formula  symmetry  system  theory  theoretical direct gap Eg,dir [eV]  measured
half-Heusler HfNiSn  F-43m  +1.2% biaxial strain in the (001) plane  HSE  1.393  -
KF  Fm-3m  -  HSE06@PBE  8.446  band gap 10.8 eV
monoclinic ordered Sn0.5Ge0.5Se  P21/m  -  DFT-LDA  0.712  -
rock-salt calcium selenide  Fm-3m  +3% uniaxial strain along [001], other dimensions held  HSE  3.999  unstrained CaSe (Fm-3m): smallest direct gap 4.9 eV (at an unstated temperature)
InGaS2  -  sheet, two layers, turned 180°, S over Ga  PBE+D3(BJ)  1.509  -
trigonal Sc2InN3  P-3m1  (10-10) slab, 5.6 Å film  GGA-PBEsol  0.539  -
orthorhombic cesium lead chloride  Pnma  on the lattice of CsPbBr3  PBE0@PBE  5.284  -
trigonal ordered W0.5Mo0.5SSe  P3m1  +2% uniaxial strain along [11-20]  HSE06@PBE  2.015  W0.5Mo0.5SSe (alloy, P63/mmc): optical gap 1.74 eV (nanostructure, UV-Vis absorbance)